First-principles data

[HSE] 2H-AgFeO2 in P63/mmc: computed band gap = 2.5 eV [lab value: AgFeO2 (3-layer polytype, R-3m): optical gap 1.82 eV (powder, diffuse reflectance)]